TiAgIr2 (P4/mmm); LDA; mean atomic volume 14.4 A^3/atom
2H-ScCuO$_{2}$ (P6$_{3}$/mmc); PBEsol; VRH shear modulus G 46.83 GPa; Hill-averaged Young's modulus 127.2 GPa; elastic stiffness c11 218.7 GPa; elastic stiffness c12 72.19 GPa; elastic stiffness c13 110.1 GPa
Cu (Fm-3m), +0.75% biaxial strain in the (001) plane; PBEsol; e-ph resistivity at 300 K (I ∥ ab) 1.682 μΩ·cm; phonon-limited resistivity along the c axis at 300 K 1.692 μΩ·cm; electron-phonon coupling constant λ 0.119; electron mean free path at 300 K 40.06 nm; vs experimental value: unstrained Cu (Fm-3m): electron–phonon coupling constant 0.08 (femtosecond pump-probe reflectivity); unstrained Cu (fcc, Fm-3m): resistivity 1.69 μΩ cm, resistivity 1.7 μΩ cm (298 K)
WMoS4 (Cm); HSE06; theoretical electronic band gap 0.00 eV; vs experimental value: WMoS4 (alloy, P63/mmc): band gap 1.4 eV (photoluminescence at ambient conditions)
AlZn$_{7}$ (R$\bar{3}$m); r²SCAN; total magnetic moment per atom 0.00 μ_B/atom
V$_{5}$B$_{2}$Te (I4/mcm); r²SCAN; D$_{calc}$ 6.85 g cm⁻³; cohesion energy 5.24 eV atom⁻¹; N(E$_{F}$) 0.57 per eV per atom
WTaN (P3m1); PBEsol; min. optical phonon freq. at Γ (imag. as negative) 84.01 cm-1; e-ph resistivity at 300 K (I ∥ ab) 40.87 μΩ·cm; phonon-limited resistivity along the c axis at 300 K 27.99 μΩ·cm; electron-phonon coupling constant λ 1.653; electron mean free path at 300 K 1.982 nm
ilmenite NaBiO3 (R-3); PBE; mean atomic volume 15.1 A^3/atom; vs experimental value: volume 14.30 Å³/atom (diffraction)
CoFe$_{2}$Mn (Fm$\bar{3}$m); r²SCAN; mean atomic volume 12.1 A^3/atom
InGaTe2 (R3m); r²SCAN; formation energy -0.44 eV atom⁻¹
orthorhombic NaZnHCl2 (Pmmm, orthorhombic); PET-OMat-S (machine-learned potential); formation energy -1.04 eV atom⁻¹
Ir2CoGe (I4/mcm); r²SCAN; D$_{calc}$ 15.67 g cm⁻³; cohesion energy 5.78 eV atom⁻¹; N(E$_{F}$) 0.36 per eV per atom
beta-SiC, (001) in-plane biaxial strain of -1.2%; GFN1-xTB (tight binding); E(ε) − E(0) 3.603 meV/atom; avg. in-plane stress (+ = tension) -4.313 GPa
NiFeO$_{5}$As (P$\bar{1}$); HSE06; theoretical smallest valence-to-conduction band separation at the same k-point 3.06 eV; D$_{calc}$ 5.13 g cm⁻³
TiBaO$_{3}$ (Cmc2$_{1}$); r2SCAN+U; D$_{calc}$ 4.10 g cm⁻³; vs experimental value: TiBaO3 (tetragonal, P4mm): density 6000 kg/m³
TiS (P4/nmm), cell parameters taken from ZrS; PBEsol; electronic density of states near the Fermi level (within about 0.2 eV) 1.007 states/eV per atom; average Fermi velocity 3.709 10⁵ m/s; polarization-averaged intraband plasma energy 5.310 eV; intraband plasma energy for polarisation parallel to the basal plane 6.392 eV; c-axis Drude plasma frequency 1.693 eV; direction-averaged ρλ 8.299 10⁻¹⁶ Ω m²
CuAgI$_{2}$ (P$\bar{4}$m2); HSE06; theoretical electronic band gap 2.41 eV
RhPtO$_{4}$ (Cmmm); r²SCAN; D$_{calc}$ 9.42 g cm⁻³; cohesion energy 4.52 eV atom⁻¹; N(E$_{F}$) 0.386 per eV per atom
PbTlCl$_{3}$ (Cmcm); r2SCAN+rVV10; theoretical electronic band gap 3.10 eV
TaW2 (Fmmm), (100) surface, 6.4 Å film; PBEsol (remark: doubtful: the cell's symmetry or starting geometry may have kept it from a lower structure); work function φ 4.17 eV
ZrBrCl (R3m); r2SCAN+rVV10; mean atomic volume 23.1 A^3/atom
Fe$_{2}$Mo$_{4}$C (Fd$\bar{3}$m); r²SCAN; mean atomic volume 13.0 A^3/atom
fluorite-type HgF$_{2}$, at 3 GPa; LDA; theoretical electronic band gap 0.63 eV
ThOs2Ge2 (I4/mmm); r²SCAN; D$_{calc}$ 13.69 g cm⁻³; energy relative to the most stable decomposition products 11 meV/atom; cohesion energy 6.48 eV atom⁻¹; N(E$_{F}$) 0.50 per eV per atom
InPbIBr$_{2}$ (P$\bar{1}$); r2SCAN, averaged at 300 K; ⟨m$_{h}$*⟩ 0.87 mₑ
NaY(CO3)2 (R-3c), gap: HSE06; the Bethe-Salpeter equation (on r2SCAN's bands, from HSE06's gap); energy of the lowest optically active exciton (with E$_{g}$ from HSE06) 5.36 eV
MnMg$_{2}$H$_{7}$ (Cmcm); PBE; mean atomic volume 7.3 A^3/atom
Hg$_{4}$Te$_{3}$Se (P$\bar{4}$3m); PET-OMAD-S (machine-learned potential); formation energy -0.14 eV atom⁻¹
InNaTe$_{2}$ (I4/mcm); r2SCAN+rVV10; hole effective mass in the heaviest direction 1.69 mₑ; energy separation to the next band at the valence band maximum 0.36 eV; smallest splitting between the lowest and next conduction bands near the conduction band minimum 2.21 eV; minimum splitting between the top two valence bands near the VBM 0.20 eV; electron Fermi surface complexity factor 1.0
CdBa$_{3}$F$_{8}$ (Pm$\bar{3}$m); PBEsol; m$_{e}$* 0.55 mₑ
MgAg (Pm-3m), on the lattice of YAg; PBEsol; theoretical electronic band gap 0.00 eV
V$_{2}$PbO$_{6}$ (C2/m); r²SCAN; mean atomic volume 15.3 A^3/atom